First-principles data

Mn2Rh (Cmcm, orthorhombic), (130) face; r²SCAN; surface energy per unit area 1.9 J m⁻²
hexagonal diamond Si (P63/mmc, hexagonal); r²SCAN; valence band edge slope dE_v/dT at 300 K with fixed lattice parameters 0.09 meV/K; shift of the valence band top due to zero-point vibrations in a fixed cell 26 meV; valence band edge shift at 300 K (fixed lattice) 41 meV
Ag3SiTe4 (I-42m, tetragonal); r²SCAN+rVV10; G-modulus 9 GPa; elastic modulus (E) 25 GPa
V2RhPt3 (Pmm2, orthorhombic); PET-OMat-S (machine-learned potential); compression modulus 230 GPa
BaMgAl3 (I-4m2); r²SCAN; compression modulus 48 GPa
Cu2CdSiS4 (Pmn21, orthorhombic); HSEsol; atomic volume 19 Å³ per atom; vs experiment: volume = 19.24 Å³/atom (diffraction)
GaNbO4 (C2/m, monoclinic); HSE06+BSE; E_b (lowest direct exciton) 1.010 eV; optical gap (lowest bright exciton) 4.671 eV; n(589 nm) with excitonic effects 2.154
La3ScO6 (R-3); r²SCAN; valence-band separation E_v1 − E_v2 0.00 eV
Fr3Hg2F9 (P-3m1, trigonal); HSE06; computed minimum direct band gap 0.47 eV; bandgap calculated with spin–orbit coupling (SOC) 0.46 eV
La2Rh3Ga5 (Ibam, orthorhombic); r²SCAN; net spin moment 0.0 μ_B/atom
a-Co0.5Fe0.21Ta0.17Nb0.12; r²SCAN (remark: a learned potential made the glass); dens. 10.5 g/cc
La2Cu4AgGe3 (P-4m2); r²SCAN; 5d-projected electron count per La site in the occupied bands 2.3; lanthanum 5d band centre (filled states only, Fermi level at zero) -2.57 eV; 4f-projected electron count per La site in the occupied bands 0.2; lanthanum 4f band centre (filled states only, Fermi level at zero) -1.90 eV; 3d-projected electron count per Cu site in the occupied bands 9.7; copper 3d band centre (filled states only, Fermi level at zero) -3.27 eV
Li2PbSnSeS3 (Cm); r²SCAN; computed SOC-corrected minimum direct gap 1.79 eV
Zr4As3P (R-3m, rhombohedral); r²SCAN; plasma frequency 4.40 eV; root-mean-square Fermi velocity 5.64 ×10⁵ m/s; λ × ρ_0 15.7 ×10⁻¹⁶ Ω m²; minimum plasma frequency 3.01 eV; highest plasma frequency ω_p in any direction 4.96 eV; best-axis ρλ 12.7 ×10⁻¹⁶ Ω m²
CrMnAlB2 (Amm2, orthorhombic); r²SCAN; magnitude of e²qQ/h at the Mn site 6.04 MHz; maximum manganese nuclear quadrupole resonance (NQR) frequency 1.66 MHz; principal EFG component V_zz at the Al site -0.93 ×10²¹ V/m²; asymmetry parameter of the electric field gradient at Al 0.19; magnitude of e²qQ/h at the Al site 3.31 MHz; maximum aluminum nuclear quadrupole resonance (NQR) frequency 0.987 MHz
SrCa4Ag (P21/m, monoclinic); r²SCAN; average QTAIM charge of Sr 0.87 e; average QTAIM charge of Ca 0.65 e; average QTAIM charge of Ag -3.46 e